Simulation summary

According to r2SCAN, orthorhombic Ga1 Hf1 Ti2 [Cmcm] has a net moment of 0.00 μB per atom.
At the r2SCAN level, MnPd14Pt [Amm2] shows a sizes of spin moments (with spin-orbit coupling, Mn) of 4.21 μB, a sizes of spin moments (with spin-orbit coupling, Pd) of 0.36 μB, a sizes of spin moments (with spin-orbit coupling, Pt) of 0.40 μB and a net spin moment (with spin-orbit coupling) of 9.43 μB per formula unit.
According to r²SCAN+rVV10, BaRhAuBi2 [P21/m] has a states at the Fermi level of 0.43 per eV per atom.
According to LDA, gamma TiAl has a volume of 15.3 Å³ per atom.
According to r²SCAN+rVV10, tetragonal ordered NaI0.2Cl0.8 [I4/m] has an electron density of states mass of 0.37 m_e, an effective density of conduction states at 300 K of 5.7e+18 per cm³, a distance to the next conduction band of 2.62 eV, a hole mass of 5.9 m_e, a hole density of states mass of 11 m_e and an effective density of valence states at 300 K of 8.8e+20 per cm³.
At the r2SCAN level, the (30-31) surface of CaSn3O4 [P-62c] (remark: perhaps lowered by a distortion) shows a surface energy of 0.35 J/m².
At the HSE06 level, Y4BS3 [Cmmm] shows a volume of 20.8 Å³ per atom.
According to r2SCAN, PuCdPN [R-3m] has a states at the Fermi level per eV per atom of its element (Pu 6d) of 0.058, a states at the Fermi level per eV per atom of its element (Pu 5f) of 0.48, a states at the Fermi level per eV per atom of its element (Cd 4d) of 0.005, a states at the Fermi level per eV per atom of its element (P 3p) of 0.077 and a states at the Fermi level per eV per atom of its element (N 2p) of 0.014.
Experimentally, ZrPt (Cmcm) has a formation enthalpy of -190 kJ/mol. According to r2SCAN, alpha-ZrPt has an energy of formation of -1.21 eV per atom.
At the r2SCAN level, CePrO2Te [I4mm] shows an electron mass (in the ab plane) of 1.6 m_e and an electron mass (along c) of 6.9 m_e.
As measured, B3 V2 (Cmcm) has a = 3.06, b = 18.429, c = 2.984 Å (diffraction, on the paper's own axes). At the r2SCAN level, orthorhombic B3 V2 [Cmcm] shows a lattice constant a of 3.022 Å, a lattice constant b of 18.34 Å, a lattice constant c of 2.970 Å, a density of 5.421 g/cm³, a mean distance to the nearest neighbour of 1.938 Å and a mean distance from V to its 7 nearest neighbours of 2.257 Å.
At the WC level, trigonal C1 N1 Ta2 Ti2 [P3m1] shows a density of states within about 0.2 eV of the Fermi level of 0.668 states/eV per atom.
According to r²SCAN+rVV10, an Al (110) (Fm-3m)/BaZnOS (011) (Cmcm) stack, coincidence cell 2 has a shortest distance across of 1.86 Å and an interface dipole of 1.90 eV.
At the r2SCAN level, orthorhombic Ag2 Se1 [Cmcm] shows an absorption of a small sphere in water (400 to 700 nm) of 9.3 μm²/μm³ and an absorption of a small sphere in water (700 to 1350 nm) of 3.9 μm²/μm³.
At the r²SCAN+U level, the (10-1) surface of double perovskite Sr2NiUO6 (terminated by half a plane of O over half a plane of O and O) shows an outer atoms move out from slab middle (O) of -0.29 Å.
At the r2SCAN level, rhombohedral Pd4 Sc3 Zr1 [R-3m] shows a wavelength (dip in reflectance) of 440 nm and a reflectance (dip in reflectance) of 22 %.
According to r²SCAN+rVV10, monoclinic C2HAg2ClN2S2 [P21/c] has a hole mass (at 9° from a) of 1.9 m_e, a hole mass (at 9° from the normal to the ab plane) of 4.4 m_e and a hole mass (along b) of 4.9 m_e.
At the r2SCAN level, monoclinic ordered Sr1.25Ca0.75Si [Pm] shows a bulk modulus of 35 GPa.
According to HSE06+SOC, p-type conduction in tetragonal Cu1 Ga1 Mg2 S4 [I-42m] has a Seebeck coefficient at 900 K (doping 1e+18 per cm³) of 838 μV/K, a Seebeck coefficient at 900 K (doping 1e+19 per cm³) of 640 μV/K, a Seebeck coefficient at 900 K (doping 1e+20 per cm³) of 442 μV/K and a Seebeck coefficient at 900 K (doping 1e+21 per cm³) of 250 μV/K.
At the r2SCAN level, rhombohedral Co10 Cr1 Fe4 Ge5 [R-3m] shows an electrons per atom (filled shells, Cr 3d) of 5.2, a band centre from the Fermi level (filled shells, Cr 3d) of -2.07 eV, an electrons per atom (filled shells, Fe 3d) of 6.6, a band centre from the Fermi level (filled shells, Fe 3d) of -3.77 eV, an electrons per atom (filled shells, Co 3d) of 7.9 and a band centre from the Fermi level (filled shells, Co 3d) of -2.59 eV.
At the r²SCAN with HSE06 band edges level, oxygen on the nitrogen site (O_N) in rhombohedral Al2 C3 N6 [R-3c] (μ_i fixed by the host's decomposition phases) (remark: further charges may be stable) shows a formation energy with Fermi level in mid gap of 1.95 eV.
At the r2SCAN level, monoclinic La3 N4 Sm1 [P2/c] shows an electron density of states mass of 0.63 m_e, an effective density of conduction states at 300 K of 1.2e+19 per cm³, a distance to the next conduction band of 0.00 eV, a hole mass of 0.76 m_e, a hole density of states mass of 2.6 m_e and an effective density of valence states at 300 K of 1.1e+20 per cm³.
According to PBEsol, monoclinic Bi1 K2 Te4 Y1 [P2/m] (remark: without LO-TO splitting) has a top optical phonon of 165 cm⁻¹.
According to HSE06, rhombohedral Al4 As1 N1 P2 [R3m] has a calculated band gap of 0.48 eV.